DFT results

At the DFT-r2SCAN level, hexagonal Cr3W4 (No. 191) shows an E_hull of 214 meV per atom, a cohesive energy of the solid of 5.83 eV atom⁻¹, a total DOS at the Fermi energy of 1.08 per eV per atom, a bare Sommerfeld coefficient of 17.78 mJ/(mol K²), a density of 15.01 g cm⁻³ and a formation energy E_f calculated with spin–orbit coupling (SOC) of 0.210 eV atom⁻¹.
At the r2SCAN+U level, beta-NaFeO2-type FeLiO2 shows a heat capacity at constant volume (50 K) of 7.6 J/(mol K), a heat capacity at constant volume (100 K) of 24.4 J/(mol K), a heat capacity at constant volume (200 K) of 55.6 J/(mol K), a heat capacity at constant volume (298 K) of 73.6 J/(mol K), a heat capacity at constant volume (600 K) of 91.6 J/(mol K) and a heat capacity at constant volume (1000 K) of 96.8 J/(mol K). Experiment gives FeLiO2 (alloy, Fm-3m) a heat capacity of 82.88 J/(mol K) (298.15 K, National Bureau of Standards selected value).